[r2SCAN+rVV10] Ba2GaSnP (space group P21/m), T/K = 600: κ_L ∥ a (within one 100 nm grain) = 0.53 W/m·K, lattice thermal conductivity along the b axis within a single 100 nm grain = 1.5 W/m·K, lattice thermal conductivity κ_L of an individual 100 nm crystallite along the c axis = 0.62 W/m·K
[MS-B86bl] MnIrO4 (space group Pmc21) (remark: doubtful: it includes the strain energy of another functional's geometry): formation energy from the elements = -0.94 eV/atom
[r2SCAN+rVV10 with HSE06 band edges] BaMoO4(001) with a Sb2S3(100) overlayer: valence band offset ΔE_v (positive if lower in the substrate) = 2.44 eV, conduction band offset ΔE_c (positive if lower in the substrate) = -1.30 eV
[r2SCAN+rVV10 with HSE06 band edges] Ta(110)/Nb2O5(001) contact (remark: this method failed a lab check: a barrier's change between two metals on one substrate): n-type barrier height = 0.55 eV, p-type barrier height = 3.56 eV
[r2SCAN+rVV10] Li3Sb(110)/Mg2Ge(110) interface, fit 2: work per unit area to separate the interface into two free surfaces = 1.62 J/m^2, shortest distance across the interface = 2.65 angstrom, potential step due to the interface dipole = 0.0299 eV
[r2SCAN+U] MnGaMoO6 (space group P42nm): principal component of the electric field gradient at the manganese site = -2.66 ×10²¹ V/m², η of the EFG at Mn = 0.65, magnitude of the Mn quadrupole coupling constant = 21.2 MHz, max. NQR freq. (Mn) = 5.95 MHz, principal component of the electric field gradient at the gallium site = 1.48 ×10²¹ V/m², η of the EFG at Ga = 0.93
[HSE06] HfO2 (space group Pca21), Sr on Hf's site next to Sr on Hf's site (remark: the host may rearrange around Sr_Hf–Sr_Hf(+2); shallow levels aren't counted): highest stable charge state = 2 e
[r2SCAN+rVV10] wurtzite MgSe (space group P63mc): aa component of the lattice thermal conductivity tensor at room temperature (BTE with r2SCAN force constants) = 21.93 W/m·K, phonon thermal conductivity along b at room temperature from r²SCAN Boltzmann transport calculations = 21.93 W/m·K, κ_L along c at room temperature (r2SCAN-BTE) = 25.89 W/m·K, thermal-conductivity-weighted median phonon mean free path at room temperature from r2SCAN BTE calculations = 80.7 nm, lattice contribution to the thermal conductivity at room temperature (directional average, single isotope per element, r2SCAN + BTE) = 25.44 W/m·K, 4-phonon to total scattering rate ratio for heat-carrying modes (phonon BTE, r2SCAN, 300 K) = 19.5 %
[r2SCAN] AgPdPtF6 (space group P42nm): local magnetic moment on Pd = 0.92 μB, local magnetic moment on Pt = -0.11 μB
[r2SCAN] MgSO4 (space group Pnma), T/K = 300: median free path of the heat carriers = 30 nm, median heat-carrier speed = 3.2 km/s, thermal-conductivity-weighted median phonon lifetime = 9.1 ps
[AM05] Mg7S2Se3Te2 (space group R3m): hole effective mass m_h* harmonically averaged over directions = 0.498 m_e
[r2SCAN+U] Li2Cu5Si4O14 (space group P-1): V/N = 10.8 Å3/atom [observed: volume 10.82 Å³/atom (diffraction)]
[r2SCAN] ordered NaIn0.5Ga0.5Se2 (space group I-42m): lowest optical phonon frequency at Γ (imaginary shown as negative) = 53.38 cm-1
[r2SCAN] ordered K0.25Li0.75CuF3 (space group C2/m): hole effective mass at 6° from the normal to the bc plane = 2.5 m_e, hole effective mass along the b axis = 5.1 m_e, m* of holes at 6° from the c-axis = 6.3 m_e
[r2SCAN+rVV10] Ac3N2Cl3 (space group Cmcm): energy above the convex hull = 42 meV atom⁻¹, cohesive energy E_c = 5.37 eV/atom, ρ = 6.91 g cm⁻³, formation energy E_f calculated with spin–orbit coupling (SOC) = -2.236 eV/atom
[r2SCAN+U] Ac2NiSnO6 (space group P21/c): electron effective mass perpendicular to the ab plane = 1.1 m_e, electron effective mass along b = 1.5 m_e, electron effective mass along a = 1.7 m_e
[PET-MAD-S 1.6+D3(BJ) (machine-learned potential)] Cs3AuI2 (space group I4/mmm): lowest optical phonon frequency at Γ (imaginary shown as negative) = 15.29 cm-1
[r2SCAN] La3AgSnS7 (space group P63), T/K = 600: lattice thermal conductivity = 0.91 W/m·K, isotopically pure lattice thermal conductivity = 0.91 W/m·K, lattice thermal conductivity at a grain size of 100 nm = 0.77 W/m·K, thermal diffusivity due to phonons = 0.54 mm²/s, C_V = 1.69 MJ/(m³ K), heat-capacity-weighted anharmonic phonon linewidth as a percentage of frequency = 4.8
[r2SCAN+rVV10] C8H10Cl2MnN4O2 (space group C2/c), (010) surface, ending in 2 Cl over 4 H (out of C2H4N2), 2 H, 2 O (out of MnC2H2O2), MnC2H2 (out of MnC2H2O2), C2N2 (out of C2H4N2) and 2 C: Δz of surface Cl (positive away from the slab center) = -0.10 angstrom
[PBEsol] Fe7Pb7F34 (space group C2/m) (remark: not the ground state): highest spin moment of any atom = 3.951 μB
[r2SCAN] Sr2PdO4 (space group I4/mmm): N_4d(E_F) of Sr in states/(eV·Sr atom) = 0.036, N_4d(E_F) of Pd in states/(eV·Pd atom) = 0.98, N_2p(E_F) of O in states/(eV·O atom) = 0.37
[r2SCAN+rVV10] LaYH2I4 (space group P-6m2): 5p orbital population per I atom (occupied states) = 5.2, occupied I 5p band centre relative to the VBM = -1.79 eV
[r2SCAN+rVV10] ZrSnF6 (space group P2/c): ρ = 5.01 g cm⁻³, E_hull (compound itself excluded from the hull) = -7 meV atom⁻¹, cohesive energy E_c = 5.29 eV/atom [observed: ZrSnF6 (phase not stated): density 4.21 g/cm³ (298 K)]
[r2SCAN+rVV10] La5BiSb4 (space group Immm): solar-weighted absorptance of an optically thick sample = 61 %, T_lum (film thickness 10 nm) = 38 %, spectral extent of optical hyperbolicity = 0.00 eV, average imaginary part of the interband relative permittivity (800–2500 nm) = 11
[r2SCAN+rVV10] Na(100)/TiGa3(001) interface: work per unit area to separate the interface into two free surfaces = 0.986 J/m^2, shortest distance across the interface = 2.86 angstrom, contact potential difference Φ(film) − Φ(substrate) = -1.95 eV
[r2SCAN] ScVO4 (space group P2/c), under uniaxial strain of -2.4% in the [010] direction: lowest optical phonon frequency at Γ (imaginary shown as negative) = 126.4 cm-1, relative permittivity ε_r (electronic contribution, averaged over directions) = 6.092, directionally averaged long-wavelength refractive index = 2.468
[HSE06] Bi3InTe4 (space group Pm): calculated E_g = 0.00 eV
[r2SCAN+rVV10] amorphous aluminum barium silicon oxynitride (Al0.62Ba0.2Si0.18O0.841N0.433) (remark: a learned potential made the glass): harmonic lattice specific heat C_V at 500 K = 0.689 kJ/(kg K), harmonic lattice specific heat C_V at 600 K = 0.724 kJ/(kg K)
[r2SCAN + SOC] CaAuSb (space group P63/mmc), valence-band holes (remark: The undoped crystal's own electrons and holes change the coefficient by 10 μV/K or more up to 10²⁰ per cm³ at 300 K, up to 10²⁰ at 600 K and up to 10²⁰ at 900 K, and the second set's often at heavier doping and lower temperature too. Those values, of which some even have their sign reversed, hang on the overlap, and on giving electrons and holes the same relaxation time. r2SCAN can close a real gap): thermopower at 900 K for a doping level of 1e+18 cm⁻³ = -13 μV/K, thermopower at 900 K for a doping level of 1e+19 cm⁻³ = -10 μV/K, thermopower at 900 K for a doping level of 1e+20 cm⁻³ = 10 μV/K, thermopower at 900 K for a doping level of 1e+21 cm⁻³ = 41 μV/K
[r2SCAN+rVV10] MoH2F8 (space group C2): calculated direct band gap = 4.06 eV
[r2SCAN] SrCu2O3 (space group Cmmm): bulk modulus divided by modulus of rigidity = 2.08, longitudinal acoustic velocity = 5.68 km/s, transverse speed of sound = 3.08 km/s, Debye-averaged speed of sound = 3.43 km/s, Debye temp. = 433 K, minimum lattice thermal conductivity κ_min = 1.2 W/m·K [observed: Debye temperature 400 K (calorimetric, approximate value, low-temperature specific heat)]
[r2SCAN] LaTiPt2Zn (space group I-4m2): spectral extent of optical hyperbolicity = 0.00 eV, average imaginary part of the interband relative permittivity (800–2500 nm) = 39